At the DFT-r2SCAN level, Hf2Zr2O (hafnium zirconium oxide) (P4/mmm) shows an absorption of a small sphere in water (400 to 700 nm) of 13 μm²/μm³ and an absorption of a small sphere in water (700 to 1350 nm) of 4.9 μm²/μm³. According to r2SCAN shifted to the HSE06 gap, Gd4ZrO4Se4 (C2/m) has a refractive index at 589 nm (at 3° from c) of 2.47, a refractive index at 589 nm (nearly perpendicular to the bc plane) of 2.84 and a refractive index at 589 nm (along b) of 3.18. According to DFT-PBEsol, K2SrI4 (potassium strontium iodide) (C2/m) has a formation energy of -1.72 eV per atom. At the r2SCAN+SOC level, valence-band holes in ordered Sr0.5Ca1.5Si (Pmc21) (remark: The undoped crystal's own electrons and holes change the coefficient by 10 μV/K or more up to 10¹⁸ per cm³ at 600 K and up to 10¹⁹ at 900 K, and the second set's often at heavier doping and lower temperature too. Those values, of which some even have their sign reversed, hang on the gap, and on giving electrons and holes the same relaxation time. r2SCAN usually makes a gap too narrow. HSE06 gives these bands a gap of 0.81 eV) shows a Seebeck coefficient at 900 K (doping 1e+18 per cm³) of -167 μV/K, a Seebeck coefficient at 900 K (doping 1e+19 per cm³) of 362 μV/K, a Seebeck coefficient at 900 K (doping 1e+20 per cm³) of 308 μV/K and a Seebeck coefficient at 900 K (doping 1e+21 per cm³) of 140 μV/K. At the r2SCAN+U level, Fe3(P2O7)2 (P1) shows a hole mass (along [10−1]) of 14 m_e. According to r2SCAN+rVV10, tetragonal RuO2 (110) on orthorhombic HfSi2 (001), lattice match 2 has a work of separation of 3.29 J/m², a shortest distance across of 1.60 Å and a contact potential of 1.15 eV. According to DFT (LDA), intermetallic NiIn2 (Fm-3m) (at the lattice parameters of PdIn2) has a net magnetic moment of 0.00 μB per atom. According to DFT-r2SCAN, AgH2F3 (C2/c) has a formation energy of -1.50 eV per atom. Measurements on NiTiO3 (R-3) find a saturation moment per atom of 0.446 μB (in a saturating field, 1.5 K, pulsed-field magnetisation). At the DFT-HSE06 level, ilmenite nickel titanate (R-3-type order, 25% pairs of dissimilar atoms) shows a net magnetic moment of 0.40 μB per atom. According to DFT-r2SCAN, ordered Mg0.5Zn0.5S (Cm) has a volume of 21.1 Å³ per atom. At the r2SCAN, of the electrons alone, at long wavelengths level, strontium zinc oxide (Cmcm) shows a birefringence of 0.065 and a refractive index of 1.967. At the DFT-r2SCAN level, ScNi2IrB (P4/mmm) shows an absorption of a small sphere in water (400 to 700 nm) of 14 μm²/μm³ and an absorption of a small sphere in water (700 to 1350 nm) of 5.5 μm²/μm³.